crystal; space group; case; method; remark; net moment [μB per atom]; observed
CeAgCd2; Fm-3m; -; r2SCAN; -; 0.0; -
dysprosium sulfide Dy₁₁S₁₆; #18; -; r2SCAN; 4f moments left out; 0.0; -
palladium hafnium oxide PdHfO₄; #10; -; r2SCAN; -; 0.0; -
Ru6CoNi3; P4mm; -3.6% biaxial strain in the (001) plane; r2SCAN; -; 0.3; -
titanium vanadium oxide TiVO₄; #113; -; PBEsol; -; 0.2; -
intermetallic RuFeIr₃; #12; -; TM; -; 0.5; -
LuB₃O₆; #9; -; r2SCAN; -; 0.0; -
RbNbO₂F₂; #40; -; r2SCAN; -; 0.0; -
FeCoIn; P3m1; -; PBEsol; -; 1.1; -
Fr₂TaAt₆; #139; -; r²SCAN+rVV10; -; 0.0; -
intermetallic YFe₃Al₂; #191; -; r2SCAN; the magnetic order is undecided; 1.0; -
Cs₂KSb₂Cl₉; #164; -; r²SCAN+rVV10; -; 0.0; -
scandium cobalt arsenide Sc₂CoAs₂; #194; -; r2SCAN; -; 0.0; -
glaucochroite (CaMnSiO₄); -; -; r²SCAN+U; -; 0.0; -
Li2SiH6; P42/mnm; -; r2SCAN; -; 0.0; -
ilmenite-type nickel titanium oxide; -; +4.5% uniaxial strain along [1-100], other dimensions held; LDA; not the ground state; 0.4; unstrained NiTiO3 (R-3): saturation moment per atom = 0.446 μB (in a saturating field, 1.5 K, pulsed-field magnetisation)
yttrium molybdenum fluoride YMoF₆; #148; -; r²SCAN+U; -; 0.0; -
K₁₂(AsO₅)(AsO₄)₃; #1; -; r²SCAN+rVV10; -; 0.0; -
CaLa₂GeO₆; #148; -; HSE06; -; 0.0; -
rubidium lead cobalt fluoride Rb₂PbCoF₆; #12; -; r²SCAN+U; -; 0.0; -
C₁₃H₉CuN₃O₃S₂; #2; -; r²SCAN+rVV10; -; 0.0; -
vanadium lead oxide VPbO₂; #166; +3% uniaxial strain along [1-100], other dimensions held; LDA; -; 0.4; -
intermetallic LaFeCo; #74; -; vdW-DF-C09; -; 0.9; -
potassium calcium plutonium oxide K₂CaPu₃O₁₂; #2; -; r²SCAN+U; -; 0.0; -